Formula & Symmetry & Theory & Result & lab value \\
\hline
Rh3Fe & P6_3/mmc & r2SCAN meta-GGA & modulus of rigidity (G) 106 GPa; E 277 GPa; Poisson's ratio ν 0.31; D_calc 11.2 g/cm³; B 243 GPa; universal anisotropy factor AU 0.33 & - \\
Pt2Rh5 & I4/mmm & r2SCAN meta-GGA & modulus of rigidity (G) 127 GPa; E 330 GPa & - \\
Ru3PtAl4 & R-3m & r2SCAN meta-GGA & modulus of rigidity (G) 132 GPa; E 330 GPa; Poisson's ratio ν 0.25; D_calc 9.41 g/cm³; B 222 GPa; universal anisotropy factor AU 0.00 & - \\
Zr3PTe3 & P21/m & r²SCAN+rVV10 & modulus of rigidity (G) 42.3 GPa; E 103 GPa; Poisson's ratio ν 0.22; D_calc 6.48 g/cm³; B 61.5 GPa; universal anisotropy factor AU 0.44 & - \\
Na4NiP2O7F2 & Imma & r²SCAN+U & modulus of rigidity (G) 31.7 GPa; E 80.5 GPa; Poisson's ratio ν 0.27; D_calc 2.95 g/cm³; B 57.9 GPa; universal anisotropy factor AU 0.14 & - \\
thortveitite-type Cd2As2O7 & C2/m & r2SCAN meta-GGA & modulus of rigidity (G) 35.7 GPa; E 96.2 GPa; Poisson's ratio ν 0.35; D_calc 5.34 g/cm³; B 102 GPa; universal anisotropy factor AU 0.90 & - \\
tetragonal ZnP2 & - & r2SCAN meta-GGA & modulus of rigidity (G) 48 GPa; E 118 GPa & shear modulus = 39.3 GPa (single crystal, ultrasonic velocities) \\
Sc4P3S & Cmmm & r²SCAN+rVV10 & modulus of rigidity (G) 76 GPa; E 183 GPa & - \\
MnCuSr3O6 & C2/c & r²SCAN+U & modulus of rigidity (G) 64 GPa; E 161 GPa & - \\
IrScSi3 & I4mm & r2SCAN meta-GGA & modulus of rigidity (G) 47.4 GPa; E 128 GPa; Poisson's ratio ν 0.35; D_calc 6.60 g/cm³; B 136 GPa; universal anisotropy factor AU 0.20 & - \\
Al3Ta5B & P6_3/mcm & r2SCAN meta-GGA & modulus of rigidity (G) 138 GPa; E 336 GPa & - \\
Bi2Te2S & P2_1/m & r²SCAN+rVV10 & modulus of rigidity (G) 12.1 GPa; E 32.4 GPa; Poisson's ratio ν 0.35; D_calc 7.23 g/cm³; B 33.7 GPa; universal anisotropy factor AU 3.4 & Bi2Te2S (tetradymite, R-3m): density = 7.581 g/cm³ (natural mineral) \\
PaO5As & C2/c & r2SCAN meta-GGA & modulus of rigidity (G) 27.0 GPa; E 65.9 GPa; Poisson's ratio ν 0.22; D_calc 5.46 g/cm³; B 16.4 GPa; universal anisotropy factor AU 8.9 & - \\
CdAgLaAs2 & P3m1 & r2SCAN meta-GGA & modulus of rigidity (G) 30 GPa; E 79 GPa & - \\
Bi2LaO4Se & P4/mmm & r2SCAN meta-GGA & modulus of rigidity (G) 27.2 GPa; E 70.8 GPa; Poisson's ratio ν 0.30; D_calc 7.90 g/cm³; B 52.5 GPa; universal anisotropy factor AU 3.4 & - \\
BaSb2O6 & P-31m & r2SCAN meta-GGA & modulus of rigidity (G) 44 GPa; E 114 GPa & - \\
IrYGe & Pnma & r²SCAN+rVV10 & modulus of rigidity (G) 74 GPa; E 191 GPa & - \\
Ca2Ge7O16 & P-4b2 & r2SCAN meta-GGA & modulus of rigidity (G) 35.4 GPa; E 97.0 GPa; Poisson's ratio ν 0.37; D_calc 4.66 g/cm³; B 124 GPa; universal anisotropy factor AU 3.7 & - \\
Al2Ni3Ca & P6/mmm & r²SCAN+rVV10 & modulus of rigidity (G) 73 GPa; E 182 GPa & - \\
CoNi3Pt2 & C2/m & r2SCAN meta-GGA & modulus of rigidity (G) 98 GPa; E 257 GPa & - \\
Ba3O6P & Cm & r2SCAN meta-GGA & modulus of rigidity (G) 16.5 GPa; E 44.4 GPa; Poisson's ratio ν 0.35; D_calc 4.68 g/cm³; B 47.0 GPa; universal anisotropy factor AU 1.9 & - \\
SrPdZnSi2 & I-4m2 & r2SCAN meta-GGA & modulus of rigidity (G) 53.4 GPa; E 134 GPa; Poisson's ratio ν 0.26; D_calc 5.67 g/cm³; B 91.7 GPa; universal anisotropy factor AU 0.19 & - \\
GaMgYLa & F-43m & r2SCAN meta-GGA & modulus of rigidity (G) 31.3 GPa; E 77.7 GPa; Poisson's ratio ν 0.24; D_calc 5.03 g/cm³; B 49.8 GPa; universal anisotropy factor AU 1.5 & - \\
ScW2Mo & P3m1 & r2SCAN meta-GGA & modulus of rigidity (G) 74 GPa; E 198 GPa & - \\
MnNdGeH & P4/nmm & r2SCAN meta-GGA & modulus of rigidity (G) 57.8 GPa; E 139 GPa; Poisson's ratio ν 0.21; D_calc 6.78 g/cm³; B 76.9 GPa; universal anisotropy factor AU 0.62 & - \\
Ir4Nb3Mg & P4/mmm & r2SCAN meta-GGA & modulus of rigidity (G) 88.6 GPa; E 234 GPa; Poisson's ratio ν 0.32; D_calc 14.2 g/cm³; B 219 GPa; universal anisotropy factor AU 0.32 & - \\
Rh2Pt2La7KTe6 & P-3m1 & r²SCAN+rVV10 & modulus of rigidity (G) 20 GPa; E 55 GPa & - \\
ordered Ba0.75Sr0.25Ag & Pmm2 & r2SCAN meta-GGA & modulus of rigidity (G) 11.6 GPa; E 29.9 GPa; Poisson's ratio ν 0.29; D_calc 5.47 g/cm³; B 23.6 GPa; universal anisotropy factor AU 0.34 & - \\
Al2Ga3Y & P-3m1 & r2SCAN meta-GGA & modulus of rigidity (G) 51.9 GPa; E 127 GPa; Poisson's ratio ν 0.23; D_calc 5.28 g/cm³; B 77.4 GPa; universal anisotropy factor AU 0.27 & - \\
GeSb4S7 & P-3m1 & r²SCAN+rVV10 & modulus of rigidity (G) 24.4 GPa; E 60.6 GPa; Poisson's ratio ν 0.24; D_calc 4.61 g/cm³; B 34.3 GPa; universal anisotropy factor AU 1.5 & - \\
WBa2O5 & Pnma & r2SCAN meta-GGA & modulus of rigidity (G) 47.8 GPa; E 122 GPa; Poisson's ratio ν 0.27; D_calc 7.28 g/cm³; B 89.1 GPa; universal anisotropy factor AU 0.13 & - \\
Sc2Se3 & C2/c & r2SCAN meta-GGA & modulus of rigidity (G) 37.3 GPa; E 91.2 GPa; Poisson's ratio ν 0.22; D_calc 4.49 g/cm³; B 53.9 GPa; universal anisotropy factor AU 0.32 & Sc2Se3 (Sc2S3 type, orthorhombic, Fddd): density = 4.55 g/cm³ (298 K) \\